- SnBr2 [C2/m], at 6 GPa: HSE calculated band gap 1.69 eV [experiment: SnBr2 (Pnma) at ambient pressure: band gap = 3.4 eV (powder, 300 K, diffuse reflectance)]
- Li5Fe4Co2As6 [Pmm2]: PBEsol+DMFT at 600 K with a fixed double counting magnetic ions' share of the states at the poorer edge of the gap by DMFT, taken as 0 if there is no gap or a wide band sets it 0.00 %
- HfZrTi2Se8, two-dimensional (2D) nanosheet, -0.5% uniaxial strain in its plane, at right angles to a shortest lattice vector: N12-SX electron affinity 5.03 eV
- film of V2AlC(0001) on BaGeO3(001): r2SCAN+rVV10 (remark: this method failed a lab check: work of separation) work of separation 1.81 J/m²
- SrLaAsO [Pmc21]: r2SCAN+rVV10 shifted to the HSE06 gap calculated onset above band gap 0.15 eV, onset of direct absorption at 10 per μm 2.48 eV, direct absorption at 589 nm 5.9 per μm, efficiency of an ideal solar cell 0.5 μm thick by direct absorption 25.1 %
- CuCoMnSe3 [P21/m]: r2SCAN+rVV10 states at the Fermi level per eV per atom of its element (Cu 3d) 0.29, states at the Fermi level per eV per atom of its element (Co 3d) 0.46, states at the Fermi level per eV per atom of its element (Mn 3d) 0.16, states at the Fermi level per eV per atom of its element (Se 4p) 0.31
- Y2ScSnC [P4/mmm]: r²SCAN interband ε2 (0.5 eV) 0.33, interband ε2 (0.75 eV) 4.7, interband ε2 (1 eV) 11, interband ε2 (1.25 eV) 21, interband ε2 (1.5 eV) 14, interband ε2 (2 eV) 16
- Ca3AlSi3 [C2/m]: r²SCAN mean Bader basin volume (Ca) 14.9 Å³, mean Bader basin volume (Al) 11.5 Å³, mean Bader basin volume (Si) 34.1 Å³
- Ru(0001) on top of ZnF2(110): r2SCAN+rVV10 with HSE06 band edges electron barrier 1.75 eV
- GdPt2Si2 [P4/nmm]: HSE calculated band gap 0.00 eV
- Ca2Ag3Zn5 [P-4m2]: r²SCAN unscreened plasma energy of free electrons 5.70 eV, least unscreened plasma energy over polarisations 4.11 eV, lowest plasmon 9.83 eV, plasmonic quality −ε1/ε2 at 633 nm 2.0, sunlight absorbed by an opaque piece 19 %, daylight through a 10 nm film 38 %
- CuNiMn4Se8 [F-43m]: HSE calculated gap of one spin 1.57 eV
- Mg2CdZnS4 [Amm2]: HSE volume 22.7 Å³ per atom
- LaY3O6(20-1) slab [C2], LaO2-terminated, with Y2O beneath, from the bulk band edges: HSE surface electron affinity 0.37 eV
- LaAg3Au [I4mm]: r²SCAN states at the Fermi level 0.41 per eV per atom
- AgTaMoO6 [P-31c]: r²SCAN calculated band gap 1.17 eV